Rb₂NaCoF₆ in Immm; HSE06; magnitude of the largest Co magnetic moment within atomic spheres 3.22 μ_B; magnitude of the largest F magnetic moment within atomic spheres 0.11 μ_B
Ti₂PtPdGa₂ in P6̄m2; r²SCAN (remark: without LO-TO splitting); highest phonon wavenumber at q = 0 (without LO–TO splitting) 293 1/cm
Ag2PdF6 in P42/mnm, (110) surface, ending in F over 2 F, from the bulk band edges; HSE06; surface EA 6.29 eV
Li₃Hg in Fm3̄m; r²SCAN; electron-phonon coupling parameter λep 0.82; Σλ_ν/λ for the three lowest phonon branches (ν = 1–3) 68 %; Tc 2.6 K; anisotropic Tc 2.8 K; superconducting transition temperature from the McMillan formula 3.3 K; Allen-Dynes superconducting critical temperature 3.5 K
Nb₂SiB in P6₃/mmc; r²SCAN; reflectance at 589 nm 48.66 %; n at 589 nm 4.088; absorption index k at 589 nm 2.442; n at 193 nm 1.882; absorption index k at 193 nm 2.380
Ti₂GaN in R3m; r²SCAN; imaginary dielectric function ε2 (interband only) at 0.5 eV 25; imaginary dielectric function ε2 (interband only) at 0.75 eV 26; imaginary dielectric function ε2 (interband only) at 1 eV 30; imaginary dielectric function ε2 (interband only) at 1.25 eV 30; imaginary dielectric function ε2 (interband only) at 1.5 eV 26; imaginary dielectric function ε2 (interband only) at 2 eV 18
FeGa₃ (iron trigallide) in P4₂/mnm; r²SCAN+rVV10; formation energy per atom -0.11 eV/atom [experiment: formation enthalpy -99.2 kJ/mol, or -0.257 eV/atom (powder, 298 K, direct synthesis calorimetry)]
Pu2C3-type diyttrium tricarbide, inner-shell 1s electrons of C atoms, reference: graphite, in space group 194; r²SCAN; binding energy relative to the Fermi level 282.69 eV; chemical shift of the core level -1.71 eV; initial-state term of the binding energy shift ΔEB -0.37 eV; BE shift due to core-hole screening -1.34 eV
FrCrV₂O₇ in P2/c; HSE06; computed Eg 3.13 eV
RbNaGa2Br8 in R-3; r²SCAN+rVV10; splitting of the top two valence bands 0.00 eV
La₃GeS₂ in P3̄m1, silicon substituting for germanium, 1/4 substitution; optPBE-vdW; substitutional energy 0.41 eV
ZrTiAs₂ in R3m, neutral titanium vacancy, calculated in a cell of 28 atoms; GAM; density of electronic states g(E) within roughly 0.4 eV on either side of the Fermi level 0.437 states/eV per atom